{"compound": "Bi2Sb4S4Te5", "space_group": "Cm, No. 8", "system": "atomically thin sheet, 1 ML", "method": "r²SCAN+D3(BJ)", "cleavage energy [J m-2]": 0.30}
{"compound": "Ba2PdCu", "space_group": "R3m", "method": "r²SCAN+rVV10", "formation energy per atom [eV per atom]": -0.30}
{"compound": "NaBiF4 (sodium bismuth fluoride)", "space_group": "P4/mmm, No. 123", "method": "r²SCAN", "total magnetic moment per atom [μB per atom]": 0.00}
{"compound": "rock-salt GaN", "space_group": "Fm-3m", "system": "+1.5% biaxial strain in the (110) plane", "method": "GGA-PBEsol", "remark": "without LO-TO splitting", "maximum zone-center phonon frequency (no LO-TO splitting) [1/cm]": 231, "experiment": "unstrained GaN (F-43m): highest zone-centre phonon 552 cm⁻¹"}
{"compound": "RbNaCd3O4", "space_group": "Cm, No. 8", "method": "r²SCAN", "E_above_hull [meV atom⁻¹]": 7, "cohesive energy [eV per atom]": 3.10, "volumetric mass density [g/cm^3]": 5.52}
{"compound": "Sr2Ru7O18", "space_group": "P-1", "system": "neutral O vacancy, site 2i at 0.32 0.52 0.48, O-rich", "method": "r²SCAN", "formation energy without structural relaxation [eV]": 3.26, "variation of the total magnetic moment [μ_B]": 0.1}
{"compound": "Sr2Mg6Si3", "space_group": "P-62m, No. 189", "method": "r²SCAN", "ε_2 at 0.5 eV excluding the intraband (Drude) term": 32, "ε_2 at 0.75 eV excluding the intraband (Drude) term": 17, "ε_2 at 1 eV excluding the intraband (Drude) term": 6.7, "ε_2 at 1.25 eV excluding the intraband (Drude) term": 12, "ε_2 at 1.5 eV excluding the intraband (Drude) term": 20, "ε_2 at 2 eV excluding the intraband (Drude) term": 17}
{"compound": "Cu2Au5Zn", "space_group": "I4/mmm, No. 139", "method": "r²SCAN", "Bader partial charge averaged over Cu sites [e]": 0.36, "Bader partial charge averaged over Au sites [e]": -0.26, "Bader partial charge averaged over Zn sites [e]": 0.57}